Computed values

Crystal & Space group & Case & Method & Incompressibility [GPa] & measured \\
\hline
SrAlON & Pca2$_{1}$ & - & r2SCAN & 115 & - \\
Sc6Al2O & Fm-3m & - & r2SCAN & 84 & - \\
wurtzite beryllium oxide & P6$_{3}$mc & - & r2SCAN & 225 & bulk modulus = 220.1 GPa (298 K, isothermal) \\
ScRuAgIn & F$\bar{4}$3m & - & r2SCAN & 130 & - \\
NiMnP$_{2}$O$_{7}$ & C2 & - & r2SCAN+U & 137 & - \\
BaMg2PtAu & I4mm & - & r2SCAN & 59 & - \\
Ba2Ca(BO3)2 & C2/m & - & r2SCAN & 86 & - \\
Sr$_{3}$AsFBr$_{2}$ & P4/mmm & - & PET-MAD-S 1.6 (machine-learned potential) & 32 & - \\
zirconium dodecaboride & Fm$\bar{3}$m & - & rVV10 & 230 & bulk modulus = 234 GPa (from elastic constants measured at low temperature) \\
Fe5Al6 & Immm & - & r2SCAN & 129 & - \\
VCo$_{2}$Zn & Fm$\bar{3}$m & - & r2SCAN & 187 & - \\
C$_{9}$H$_{7}$NaO$_{7}$ & P$\bar{1}$ & - & r2SCAN+rVV10 & 26 & - \\
Lu$_{5}$Zr$_{3}$Co$_{16}$ & P$\bar{4}$m2 & - & r2SCAN & 132 & - \\
Ag3RhF8 & C222 & - & r2SCAN & 32 & - \\
Bi2InSe4I & C2/m & - & r2SCAN+rVV10 & 30 & - \\
SrSnS$_{3}$ & Pm$\bar{3}$m & at a pressure of 12 GPa & SevenNet-0 (machine-learned potential) & 117 & - \\
SnMo$_{6}$Se$_{8}$ & R$\bar{3}$ & - & r2SCAN & 64 & - \\
vanadium pentoxide & P$\bar{1}$ & - & r2SCAN & 55 & V2O5 (Pmmn): bulk modulus = 50 GPa \\
BaMg$_{5}$Zn$_{2}$ & Immm & - & r2SCAN & 36 & - \\
Rh$_{3}$P$_{3}$I$_{5}$Br & P31m & - & rVV10 & 41 & - \\
Sc$_{6}$CN$_{2}$ & C2/m & - & r2SCAN & 100 & - \\
Hf$_{2}$Ni$_{2}$Si$_{3}$ & Cmcm & - & r2SCAN & 180 & - \\
9R-cesium nickel fluoride & - & - & r2SCAN+U & 50 & - \\
Bi$_{2}$NiGaO$_{6}$ & R3 & - & r2SCAN+U & 127 & - \\
Fr$_{2}$CaZnI$_{6}$ & P$\bar{3}$m1 & - & PET-MAD-S 1.6 (machine-learned potential) & 11 & - \\
CrFe$_{2}$Ni$_{6}$ & Fmmm & - & r2SCAN & 189 & - \\
L12 lanthanum tristannide & - & - & r2SCAN & 59 & bulk modulus = 51.5 GPa (295 K, from elastic constants of the neutron phonon dispersion) \\
TiRhPtCu & Pmmm & - & r2SCAN & 225 & - \\
AuAg$_{2}$In$_{4}$ & C2/m & - & PBEsol & 73 & - \\
Sn2OF5 & C2/m & - & r2SCAN & 57 & - \\
La$_{3}$Ir$_{2}$PdSn$_{3}$ & P$\bar{6}$2m & - & r2SCAN & 103 & - \\
Rb$_{2}$MnP$_{2}$S$_{6}$ & P2$_{1}$/c & - & r2SCAN+rVV10 & 22 & - \\